Calculated properties

tetragonal Ag1 La1 Sb2 (P4/nmm), pressurized to 8 GPa
functional: DFT (LDA)
calculated bandgap: 0.00 eV
experiment: Ag1 La1 Sb2 (P4/nmm) at ambient pressure: band gap 0 eV (a metal, no gap)

rock-salt barium monoselenide, pressurized to 4 GPa
functional: HSE06@PBE
calculated min. direct gap: 2.719 eV
experiment: BaSe (NaCl type, Fm-3m) at ambient pressure: smallest direct gap 3.66 eV (single crystal, 2 K, direct gap at X point)

orthorhombic O5 Pd1 Rb2 Te1 (Imma)
functional: DFT-r2SCAN
mean atomic volume: 15.5 Å³ per atom

fluorite-type lanthanum dihydride, pressurized to 5 GPa
functional: DFT-PBEsol
lattice constant a: 5.473 angstrom
ρ_calc: 5.711 g/cm³
mean nearest-neighbour distance: 2.370 angstrom
min. H–1NN distance: 2.370 angstrom
distance from hydrogen to the furthest atom in its first coordination sphere: 2.370 angstrom
relative volume change: -6.428 %
experiment: LaH2 (cubic, Fm-3m) at ambient pressure: a = 5.663 Å (0 K); LaH2 (fcc, Fm-3m) at ambient pressure: density 5.14 g/cm³

tetragonal Au1 Bi2 Br1 O4 (P4/mbm)
functional: r²SCAN+rVV10
mean atomic volume: 17.2 Å³ per atom

hexagonal cesium trichlorovanadate(II) (P6_3/mmc)
functional: r²SCAN+rVV10
maximum local magnetic moment: 2.37 Bohr magnetons
magnetization: 0.00 T
magnetic energy difference ΔE = E_other − EFM (lowest-energy other order): -163 meV per magnetic atom
experiment: ordered moment 1.97 μB (for V, neutron diffraction)

rutile osmium(IV) oxide
functional: DFT-PBEsol
incompressibility: 315 GPa

rhombohedral F9 K3 Mo2 (R3m)
functional: DFT-PBE
ρ_calc: 3.42 g/cm³
energy relative to competing phases: 16 meV/atom
cohesion energy: 4.42 eV atom⁻¹

α-PbO2-type GeO2 (Pbcn)
functional: DFT-HSE06
calculated direct band gap: 3.98 eV
experiment: GeO2 (rutile, P42/mnm): optical gap 5.35 eV (direct-allowed transition)

rhombohedral K1 S2 Y1 (R-3m)
functional: PET-OMAD-S (machine-learned potential)
direction-averaged lattice contribution to the thermal conductivity at room temperature: 4.630 W/m-K
basal-plane (⊥ c) lattice thermal conductivity at room temperature: 5.567 W/m-K
c-axis component of the lattice thermal conductivity tensor at room temperature: 2.757 W/m-K
isotopically pure lattice thermal conductivity κ_pure at room temperature, averaged over x, y and z: 4.662 W/m-K

CuI2Cl4 (Iba2)
functional: r²SCAN+rVV10
ρ_calc: 3.74 g/cm³
energy relative to competing phases: 81 meV/atom
cohesion energy: 2.16 eV atom⁻¹

L12 Ag3In, pressurized to 5 GPa
functional: DFT-PBEsol
average vF: 12.59 10⁵ m/s
Hill shear modulus: 33.54 GPa
E_VRH: 92.79 GPa
elastic stiffness constant C11: 151.9 GPa
elastic stiffness constant C12: 122.4 GPa
elastic stiffness constant C44: 57.56 GPa
experiment: Ag3In (alloy, P63/mmc) at ambient pressure: Young's modulus 82.3 GPa (303 K, nanoindentation)

Hf6CuAu (Pm-3)
functional: DFT-r2SCAN
formation energy: -0.10 eV atom⁻¹

orthorhombic O3 V1 Zn1 (Cmcm)
functional: DFT-PBEsol
formation energy: -2.01 eV atom⁻¹

ScRu2Si2 (Pbcm)
functional: DFT-r2SCAN
ρ_calc: 6.89 g/cm³
energy relative to competing phases: 14 meV/atom
cohesion energy: 6.05 eV atom⁻¹
N(EF): 0.11 per eV per atom

hexagonal Mo2 N3 Ta1 (P-62m)
functional: DFT-PBEsol
lowest q = 0 optical phonon frequency ν_opt (minus sign if imaginary): 158.6 1/cm
phonon resistivity ρph perpendicular to c at room temperature: 23.13 μΩ cm
phonon-limited electrical resistivity ρc at room temperature: 23.54 μΩ cm
EPC constant λ: 0.695
mean free path le of conduction electrons at room temperature: 3.937 nm

tetragonal Na2 O3 Zn2 (P4_32_12), (100) in-plane biaxial strain of +1%
functional: HSE06@PBE
calculated min. direct gap: 2.955 eV

γ-cuprous iodide (F-43m)
functional: r²SCAN, of the electrons alone
n_max − n_min: 0.000
optical index n: 2.399
experiment: refractive index 2.346 (marshite, at 589 nm, natural crystal)

monoclinic Cs3 Ga2 In1 S6 (C2/c)
functional: r²SCAN+rVV10
calculated bandgap: 3.40 eV

orthorhombic B1 K2 Na1 P2 (Immm)
functional: DD-r²SCANH
calculated bandgap: 2.39 eV

rhombohedral F27 Ti7 (R-3)
functional: r²SCAN+U
ρ_calc: 3.14 g/cm³
energy relative to competing phases: -2 meV/atom

monoclinic As2 O1 Zr6 (C2/m)
functional: DFT-r2SCAN
ρ_calc: 7.11 g/cm³
energy relative to competing phases: 38 meV/atom
cohesion energy: 6.07 eV atom⁻¹
N(EF): 0.54 per eV per atom

tetragonal Cu1 Li2 O4 V1 (I-42m)
functional: the Bethe-Salpeter equation (on r²SCAN's bands)
lowest singlet exciton binding energy from the Bethe–Salpeter equation: 0.621 eV
energy separation from S1 to the first bright excitonic state: 113 meV
total oscillator strength density of the lowest-lying bright exciton: 0.58 per nm³
singlet–triplet exchange splitting of the lowest exciton: 37.9 meV

tetragonal Eu1 Ni4 P4 Sr1 (P4/mmm)
functional: DFT-r2SCAN
maximum local magnetic moment: 6.63 Bohr magnetons
magnetization: 0.00 T
Fermi-level spin polarization magnitude: 0.0 %
magnetic energy difference ΔE = E_other − EFM (lowest-energy other order): -7 meV per magnetic atom